- Eu₂Rh₃Ga₉ (Cmcm, orthorhombic): r²SCAN states at the Fermi level 0.53 per eV per atom
- C14H32Gd2O28 (P-1): r²SCAN+rVV10 bulk over shear modulus 1.95, longitudinal sound speed 4.86 km/s, transverse sound speed 2.68 km/s, mean sound speed 2.99 km/s, Debye temperature 435 K, minimum lattice thermal conductivity 1.4 W/(m K)
- Sr2WMoO6 (P21/c): r²SCAN+U and HSE06 static dielectric constant 19
- U₂N₃ (diuranium trinitride) (P3̄m1, trigonal): PBEsol volume 13 Å³/atom [experiment: volume = 13.82 Å³/atom (diffraction)]
- Gd2S3-type Sc2O3 (Pnma): r²SCAN energy above hull 151 meV/atom, cohesive energy 7.02 eV/atom, density 4.44 g/cm³ [experiment: Sc2O3 (Ia-3): cohesive energy = 7.03 eV per atom (with the zero-point motion left in, extrapolated to 0 K, from enthalpies of formation and atomisation); Sc2O3 (cubic, Ia-3): density = 3.86 g/cm³ (293 K)]
- Y6RhIn2 (P-62m): r²SCAN field gradient Vzz (Rh) 15.4 ×10²¹ V/m², field gradient's asymmetry (Rh) 0.00, field gradient Vzz (In) 17.2 ×10²¹ V/m², field gradient's asymmetry (In) 0.00, quadrupole coupling size (In) 322 MHz, highest NQR line (In) 53.6 MHz
- TiTa₄W₃ (Pmmm, orthorhombic): r²SCAN elastic constant (C44) 79.0 GPa, elastic constant (C55) 72.7 GPa, elastic constant (C66) 73.7 GPa
- BaGd₂O₄ (Pnma, orthorhombic), at 300 K: r²SCAN cubic forces at classical thermal displacements percent of harmonic 15, four phonon percent of heat carrying phonons scattering 6, tunnelling percent of conductivity 9
- MoTeS (P3̄m1, trigonal): Boltzmann equation in r²SCAN+D4 share of the lattice thermal conductivity that is tunnelling between modes at 300 K by the Boltzmann equation in r2SCAN 0.00 %, mean lattice thermal conductivity at 300 K by the Boltzmann equation in r2SCAN 29.22 W/(m K), mean width of the phonons, as a share of their frequency, in r2SCAN with dispersion forces at 300 K 0.3 %, lattice thermal conductivity in r2SCAN with dispersion forces at 300 K in the worst direction 1.47 W/(m K), ratio of the best direction's lattice thermal conductivity to the worst's at 300 K by the Boltzmann equation in r2SCAN 29.35
- Pt₅Cu₃ (P1, triclinic): r²SCAN formation energy -0.1 eV/atom
- Ca₂Au₃Zn (Pmm2, orthorhombic): r²SCAN colour CIELAB (L*) 77, colour CIELAB (a*) 1, colour CIELAB (b*) -6, colour CIELAB (C*) 6
- Ti₃Ni₃Rh (P6₃/m, hexagonal): r²SCAN interband ε2 (3 eV) 24, interband ε2 (5 eV) 10